First-principles data

Task: estimate the r²SCAN+rVV10 result for rucklidgeite (PbBi₂Te₄) in #166.
Answer: density 7.745 g/cm³, mean distance to the nearest neighbour 3.131 Å, lattice constant a 4.442 Å, lattice constant c 42.75 Å and mean distance from the Bi site to its 6 nearest neighbours 3.165 Å
As measured, it has a density of 7.92 g/cm³ (trigonal) and a = 4.44 Å (powder X-ray diffraction).

Q: What does r2SCAN give for Ir3In6Te in Fmm2?
A: The density is 11.00 g/cm³, the energy above competing phases is 6 meV/atom, the cohesive energy is 4.11 eV/atom and the states at Fermi level is 0.31 per eV per atom.

Task: estimate the r2SCAN result for BaCaCoN2 in C2/m.
Answer: density 4.60 g/cm³, energy above competing phases 55 meV/atom and cohesive energy 4.35 eV/atom

Q: What does r²SCAN+rVV10 give for amorphous TiSiNbOx (Ti:Si:Nb = 37:33:30) (remark: a learned potential made the glass)?
A: The density is 3.46 g/cm³.

Task: estimate the r²SCAN+U result for beta′-MoO₃ in #14.
Answer: density 4.47 g/cm³ and energy above competing phases -37 meV/atom
In experiments on MoO3 (Pnma), the density is 4.696 g/cm³ (299 K).

Q: What does r2SCAN give for As₃AlN₄ in #160?
A: The density is 3.952 g/cm³, the mean distance to the nearest neighbour is 1.921 Å, the lattice constant a is 3.016 Å, the lattice constant c is 49.26 Å and the mean distance from the As site to its 4 nearest neighbours is 2.236 Å.

Task: estimate the r²SCAN+rVV10 result for Ga₂AlSbTe₆ in #1 (NSP calculation).
Answer: density 5.39 g/cm³ and cohesive energy 3.10 eV/atom

Task: estimate the r2SCAN result for Mo₃N₂ in #166.
Answer: density 9.36 g/cm³, energy above competing phases 15 meV/atom, cohesive energy 5.71 eV/atom and states at Fermi level 0.51 per eV per atom

Q: What does r2SCAN give for Ba₂Ag₃InSn₄ in #115?
A: The density is 7.16 g/cm³.

Q: What does r2SCAN give for Sm₃Mg₇Ga₄ in #12?
A: The density is 4.75 g/cm³, the energy above competing phases is 20 meV/atom and the states at Fermi level is 0.40 per eV per atom.

Task: estimate the r2SCAN result for Cd₅ZnO₆ in #12.
Answer: density 8.02 g/cm³, energy above competing phases 43 meV/atom and cohesive energy 3.27 eV/atom

Q: What does r²SCAN+rVV10 give for Ga₃AlSb₄ in #215?
A: The density is 5.24 g/cm³, the energy above competing phases is 2 meV/atom and the cohesive energy is 3.21 eV/atom.

Task: estimate the r2SCAN result for KBa₂Ga₂F₁₁ in #139.
Answer: density 4.20 g/cm³, energy above competing phases 12 meV/atom and cohesive energy 4.70 eV/atom

Task: estimate the r²SCAN+rVV10 result for amorphous Al45B25Ba21Si9 oxide (remark: a learned potential made the glass).
Answer: density 3.389 g/cm³, Young's modulus 67.091 GPa, mean coordination of the cations 4.728, mean bond length 2.083 Å and formation energy -3.089 eV/atom

Q: What does HSEsol give for FeIn₃₁O₃₂ in #107?
A: The density is 6.10 g/cm³ and the energy above competing phases is 22 meV/atom.

Q: What does r²SCAN+rVV10 give for ZrTiWS₇ in #6?
A: The density is 4.50 g/cm³, the energy above competing phases is 111 meV/atom, the cohesive energy is 5.28 eV/atom and the states at Fermi level is 0.06 per eV per atom.